Computed values

formula; space group; case; experiment; theory; remark; result
GaY6S4; Cmcm, No. 63; -; -; r2SCAN; -; average volume per atom 23.0 A^3/atom
PtCo2; C2/m, No. 12; -; -; r2SCAN; -; "ρλ along the worst axis 10.4 ×10⁻¹⁶ Ω m²; current spin polarization 57 %"
LaAuZnP2; P3m1; -; -; r2SCAN; -; "electric field gradient V_zz at La 1.40 ×10²¹ V/m²; lanthanum electric field gradient (EFG) asymmetry parameter 0.00; absolute value of the nuclear quadrupole coupling constant of lanthanum 6.99 MHz; highest-frequency La NQR line 1.50 MHz; electric field gradient V_zz at Zn -0.87 ×10²¹ V/m²; zinc electric field gradient (EFG) asymmetry parameter 0.00"
beryllium diphosphide; P21/c, No. 14; -; -; r2SCAN; -; "root-mean-square displacement of Be along one axis at 0 K 0.064 Å; root-mean-square displacement of P along one axis at 0 K 0.046 Å"
ordered Mg0.5Cd0.5SnP2; I-4, No. 82; hole carriers; -; HSE06+SOC; -; "S (900 K, doping 1e+18 cm⁻³) 701 μV K⁻¹; S (900 K, doping 1e+19 cm⁻³) 503 μV K⁻¹; S (900 K, doping 1e+20 cm⁻³) 309 μV K⁻¹; S (900 K, doping 1e+21 cm⁻³) 134 μV K⁻¹"
a-Al25Si12.5O62.5 (at.%); -; F_O center, mean value for the sites sampled; -; r2SCAN; "the same calculation in HSE06 failed its lab check; a learned potential made the glass"; "transition level ε(+/0) measured from the VBM 3.88 eV; transition level ε(0/-) measured from the VBM 2.60 eV; transition level ε(+/-) measured from the VBM 3.24 eV"
zirconium monogermanide; Pm-3m, No. 221; (211)-oriented surface; -; r2SCAN; -; work function Φ 3.92 eV
Ga5P3Se3; Pmm2, No. 25; Si_Ga center, 1a (0, 0, 0); -; r2SCAN with HSE06 band edges; further charges may be stable; "transition level ε(+/-) measured from the VBM 1.51 eV; transition level ε(+/-) measured down from the CBM 0.08 eV"
ordered ZnTe0.25S0.25Se0.5; Cm, No. 8; [010] axis strained uniaxially by -2.4%; -; r2SCAN; -; "length of lattice vector a 13.29 Å; b 7.872 Å; cell parameter along the c axis 9.677 Å; crystallographic density D_x 5.220 g/cm^3; mean nearest-neighbor separation 2.407 Å; smallest first-neighbour distance of selenium 2.422 Å"
MgCu2GeSe4; I-42m, No. 121; (101)-oriented surface, outermost layer half a plane of Mg, subsurface Se, from the bulk band edges; -; r2SCAN; -; surface ionization potential (IP) 5.19 eV
iridium triantimonide; Im-3, No. 204; -; formation enthalpy = -182 kJ/mol (powder, high-temperature direct synthesis calorimetry); RPBE; -; formation energy per atom -0.32 eV atom⁻¹
MnMg2BaH8; P42/mmc, No. 131; -; -; r2SCAN shifted to the HSE06 gap; -; "n(0) 1.98; ε_inf 3.94; refractive index at a wavelength of 589 nm 2.05; optical birefringence (λ → ∞) 0.046; Δn at 589 nm 0.059; photon energy at which the direct absorption coefficient reaches 1 μm⁻¹ 2.89 eV"
layered perovskite Ta2SrK2O7; -; -; optical gap = 3.8 eV (roughly, at an unstated temperature, by diffuse reflectance, on a powder); HSE06; -; calculated bandgap energy 3.63 eV
CoLi3Na3F8; C2/m, No. 12; -; -; r2SCAN+U; -; average volume per atom 10.9 A^3/atom
rock-salt holmium phosphide; -; -; -; r2SCAN; metallic, and in good metals electrons carry most of the heat; "ratio of bulk modulus to shear modulus 1.38; v_l 5.03 km s⁻¹; shear wave velocity 3.06 km s⁻¹; mean sound speed 3.38 km s⁻¹; Debye temperature 357 K; κ_min 0.78 W/(m·K)"
CuSbTe2; R-3m; -; -; r2SCAN+rVV10; -; calculated bandgap energy 0.43 eV
La3BO3N2; Pnma; C on N's site, site 4c at 0.24 0.25 0.3; -; r2SCAN with HSE06 band edges; -; "unpaired-spin count for q = +2 1; unpaired-spin count for q = +1 0.00; unpaired-spin count for q = 0 1; unpaired-spin count for q = -1 0.00"
CuNiZrMg; F-43m, No. 216; -; -; r2SCAN; -; "optical absorption per unit volume of a small spherical particle in water between 400 and 700 nm 17 μm²/μm³; optical absorption per unit volume of a small spherical particle in water between 700 and 1350 nm 8.7 μm²/μm³"
GaLuY2O; P4/mmm, No. 123; external pressure of 15 GPa; -; HSE06; -; average volume per atom 17.8 A^3/atom
Pt5Cu7; Cm; +3% biaxial strain in the (001) plane; -; CHGNet 0.3.0 (machine-learned potential); -; "E_strain 7.001 meV atom⁻¹; mean biaxial stress (tension positive) 2.408 GPa"
HoRh (111)/Ru (0001) junction; -; -; -; r2SCAN+rVV10; -; "interface separation energy 3.86 J m-2; minimum distance across the interface d_min 2.67 Å; ΔΦ (HoRh relative to Ru) -1.17 eV"
HfCa6O8; Fm-3m, No. 225; -; -; PBEsol; -; static relative permittivity 13.7
InPt3Ba5; P212121, No. 19; -; -; a learned potential, on a structure that the potential relaxed and DFT didn't; -; "volume of the MLFF-optimized structure without DFT optimization 32.96 A^3/atom; MLIP formation energy (MLIP-relaxed structure, no DFT relaxation) -0.589 eV atom⁻¹; MLP-predicted formation energy with respect to competing phases for a structure relaxed by the MLP only, without DFT 40 meV atom⁻¹"
AgMg2AlS4; Pmn21; (110) surface; -; r2SCAN; -; surface ionization potential (IP) 6.17 eV
LiNbO3-type zinc metastannate; R3c, No. 161; -; -; BEEF-vdW; doubtful; directionally averaged hole effective mass (harmonic mean) 2.841 m₀
CaNa3B5O10; P-1, No. 2; -; -; r2SCAN; -; "ratio of bulk modulus to shear modulus 2.38; v_l 5.58 km s⁻¹; shear wave velocity 2.90 km s⁻¹; mean sound speed 3.24 km s⁻¹; Debye temperature 427 K; κ_min 1.2 W/(m·K)"
Sn3AuCa3Ge2; P-62m, No. 189; -; -; r2SCAN; metallic, and in good metals electrons carry most of the heat; "ratio of bulk modulus to shear modulus 5.42; v_l 3.39 km s⁻¹; shear wave velocity 1.30 km s⁻¹; mean sound speed 1.48 km s⁻¹; Debye temperature 151 K; κ_min 0.39 W/(m·K)"
Ni9Mg2Ca; R-3m, No. 166; (01-12)-oriented surface, outermost layer 3 Ni, subsurface Mg; -; r2SCAN; -; sphere-integrated magnetic moment of the topmost nickel atoms 0.65 Bohr magnetons
orthorhombic beryllium silicon nitride; Pna21, No. 33; free carriers (electrons); -; HSE06+SOC; -; "S (600 K, doping 1e+18 cm⁻³) -548 μV K⁻¹; S (600 K, doping 1e+19 cm⁻³) -352 μV K⁻¹; S (600 K, doping 1e+20 cm⁻³) -169 μV K⁻¹; S (600 K, doping 1e+21 cm⁻³) -82 μV K⁻¹"
C3H5N7O5; P21, No. 4; -; -; r2SCAN+rVV10; -; "hole effective mass along the b axis 28 m₀; hole effective mass along c 33 m₀"
ordered Rb2AuSb0.5P0.5; Amm2, No. 38; -; -; r2SCAN+rVV10; -; bulk modulus K 21 GPa
GdYPt4Sn2; P-6m2; -; -; r2SCAN; -; ρλ along the worst axis 29.2 ×10⁻¹⁶ Ω m²